Calculated properties

Calculations on HgCd2ZnSb4 [Pc] with DFT (r2SCAN) yield a lattice thermal conductivity along a at 300 K by the Boltzmann equation in r2SCAN of 0.40 W/(m K), a lattice thermal conductivity along b at 300 K by the Boltzmann equation in r2SCAN of 0.50 W/(m K), a lattice thermal conductivity along c at 300 K by the Boltzmann equation in r2SCAN of 0.51 W/(m K), a free path beyond which half of the heat is carried at 300 K by the Boltzmann equation in r2SCAN of 36.7 nm, a mean lattice thermal conductivity with one isotope of each element at 300 K by the Boltzmann equation in r2SCAN of 0.47 W/(m K) and a share of the heat-carrying phonons' scattering that is by four-phonon collisions at 300 K by the Boltzmann equation in r2SCAN of 23.7 %. Calculations on Al<sub>4</sub>InPSb<sub>4</sub> [R3m] with MACE-MPA-0 (machine-learned potential) (remark: without LO-TO splitting) yield a highest zone-center phonon frequency of 381 cm⁻¹. Calculations on In<sub>2</sub>Pd<sub>2</sub>AgAu [P3m1] ((0001) biaxial strain, ε = +1%) with DFT (r2SCAN) (remark: doubtful) yield an energy relative to the unstrained cell of 2.681 meV/atom. With DFT (r2SCAN), we obtain for Ga<sub>2</sub>CuZr<sub>6</sub> [P-62m] a resistivity times mean free path along worst axis of 27.7 ×10⁻¹⁶ Ω m². Calculations on Pd<sub>4</sub>B [C2/c] with DFT (r2SCAN) yield a resistivity times mean free path along worst axis of 14.7 ×10⁻¹⁶ Ω m². Calculations on BaAu10In2 [Fmmm] with DFT (r2SCAN) yield a mean Bader basin volume (Ba) of 23.7 Å³, a mean Bader basin volume (Au) of 21.1 Å³ and a mean Bader basin volume (In) of 16.3 Å³. Calculations on Ti3Fe8Al [P3m1] with DFT (r2SCAN) yield a resistivity times mean free path along worst axis of 20.7 ×10⁻¹⁶ Ω m² and a spin polarisation of current of 20 %. With DFT (r2SCAN), we obtain for CoSi9 [P-3m1] a theoretical band gap of 0.00 eV. With HISS, we obtain for Ba<sub>2</sub>O<sub>2</sub>Te [C2/m] (remark: without LO-TO splitting) a highest zone-center phonon frequency of 996 cm⁻¹. Calculations on v<sub>Hg</sub><sup>×</sup> (site 1 of 2) in Hg<sub>3</sub>CdTe<sub>4</sub> [I-42m] (calculated in a cell of 32 atoms) with DFT (r2SCAN) yield a mean outward shift of the defect site's first shell of neighbours of -0.253 Å and a largest shift of a host atom of 0.258 Å. Calculations on TaC<sub>2</sub>H<sub>6</sub>TeCl<sub>5</sub> [Cmc2<sub>1</sub>] with r2SCAN+rVV10 yield a volume of 17.3 Å³ per atom. When it is measured, the volume is 17.25 Å³/atom (100 K, diffraction). With r2SCAN+U, we obtain for CuK<sub>2</sub>P<sub>2</sub>O<sub>7</sub> [P-42<sub>1</sub>m] an energy above hull of 0.0 meV/atom and a density of 2.94 g/cm³. Calculations on Hf4CN3 [Cmmm] (on the lattice of Ti4CN3) with hybrid DFT (HSE06) yield a density of states within about 0.2 eV of the Fermi level of 0.182 states/eV per atom. With DFT (r2SCAN), we obtain for TiHf<sub>4</sub>C<sub>5</sub> [I4/m] a states at the Fermi level per eV per atom of its element (Hf 5d) of 0.075, a states at the Fermi level per eV per atom of its element (Ti 3d) of 0.13 and a states at the Fermi level per eV per atom of its element (C 2p) of 0.15. Calculations on Rb2SnCd2Te4 [C2/m] with DFT (r2SCAN) yield a mean distance from the Cd site to its 4 nearest neighbours of 2.882 Å. Calculations on S on As's site next to Sn on Ga's site in zinc-blende GaAs [F-43m] with hybrid DFT (HSE06) yield a binding energy (positive if they attract) (Fermi level at the valence band's top) of -0.48 eV, a binding energy (positive if they attract) (Fermi level at mid-gap) of -0.48 eV, a binding energy (positive if they attract) (Fermi level at the conduction band's bottom) of 0.47 eV and a binding energy (positive if they attract) (between neutral defects) of 0.47 eV. With DFT (r2SCAN), we obtain for RuAgZn2 [P4/mmm] a mean Bader basin volume (Ru) of 17.4 Å³, a mean Bader basin volume (Ag) of 16.0 Å³ and a mean Bader basin volume (Zn) of 11.6 Å³. Calculations on alpha-lead(II) oxide [P4/nmm] with r2SCAN + SOC yield a undoped Seebeck coefficient (900 K) of -531 μV/K. Calculations on BiTl<sub>3</sub>F<sub>6</sub> [C2/m] with DFT (r2SCAN) yield an energy above hull of 49 meV/atom, a cohesive energy of 3.52 eV/atom, a density of 7.31 g/cm³ and a formation energy with spin-orbit coupling of -2.025 eV/atom. Calculations on N<sub>2</sub>H<sub>8</sub>MnF<sub>6</sub> [P6<sub>3</sub>mc] with r2SCAN+U+rVV10 yield an other spins edge below the valence band top of 0.23 eV and an other spins edge above the conduction band bottom of 0.68 eV. Calculations on gallium nitride with a Ga<sub>0.9</sub>Hf<sub>0.1</sub>O<sub>1.55</sub> overlayer with r2SCAN with hybrid band edges (remark: a learned potential made the glass) yield a hole barrier of 1.16 eV. Calculations on Zn<sub>2</sub>Y<sub>3</sub>Ge<sub>4</sub> [C2/m] with DFT (r2SCAN) yield an electrons per atom (filled shells, Ge 4p) of 3.2 and a band centre from the Fermi level (filled shells, Ge 4p) of -3.15 eV. With r2SCAN+rVV10 shifted to the HSE06 gap, we obtain for SrBa<sub>2</sub>As<sub>2</sub> [P-3m1] a refractive index at long wavelengths of 2.86, an electronic permittivity of 8.19, a refractive index at 589 nm of 3.20, a birefringence at long wavelengths of 0.129, a birefringence at 589 nm of 0.269 and an onset of direct absorption at 1 per μm of 1.32 eV. With r2SCAN+rVV10, we obtain for a 2D form of nickel perrhenate (NiRe<sub>2</sub>O<sub>8</sub>) [P-3m1] (1 layer thick) a cleavage energy of 0.47 J/m². With DFT (r2SCAN), we obtain for elpasolite YNaRb<sub>2</sub>F<sub>6</sub> [Fm-3m] a volume of 17.2 Å³ per atom. Measurements on it find a volume of 17.59 Å³/atom (diffraction). Calculations on GdCsS<sub>2</sub> [P6<sub>3</sub>/mmc] with r2SCAN+rVV10 and HSE06 yield a static dielectric constant of 11.4. With HSE06 + SOC, we obtain for Sc<sub>2</sub>GeSe<sub>4</sub> [Fd-3m] a undoped Seebeck coefficient (600 K) of 182 μV/K and a undoped Seebeck coefficient (900 K) of 171 μV/K. Calculations on SrYAu2Ga2 [P-3m1] with DFT (r2SCAN) yield a formation energy of -0.82 eV per atom. With hybrid DFT (HSE06), we obtain for Ta<sub>5</sub>HfSi<sub>4</sub> [P4/m] (remark: doubtful: it includes the strain energy of another functional's geometry) a formation energy of -0.70 eV per atom. Calculations on Pd<sub>Cu</sub> in PdCuSbS<sub>3</sub> [P2<sub>1</sub>2<sub>1</sub>2<sub>1</sub>] with r2SCAN with HSE06 band edges yield a transition level above valence band (0/-1) of 0.78 eV and a transition level below conduction band (0/-1) of 0.57 eV. With r2SCAN+rVV10 shifted to the HSE06 gap, we obtain for Ga<sub>2</sub>AuLiTe<sub>4</sub> [I-4] a refractive index at 589 nm (across c) of 3.73 and a refractive index at 589 nm (along c) of 3.72. With DFT (r2SCAN), we obtain for Mg<sub>2</sub>Ca<sub>6</sub>CN [P4/mmm] (under 2 GPa) a lattice constant a of 5.015 Å, a lattice constant c of 9.991 Å, a density of 2.082 g/cm³, a mean distance to the nearest neighbour of 2.691 Å, a shortest distance from Mg to its first shell of neighbours of 3.528 Å and a longest distance from Mg to its first shell of neighbours of 3.551 Å.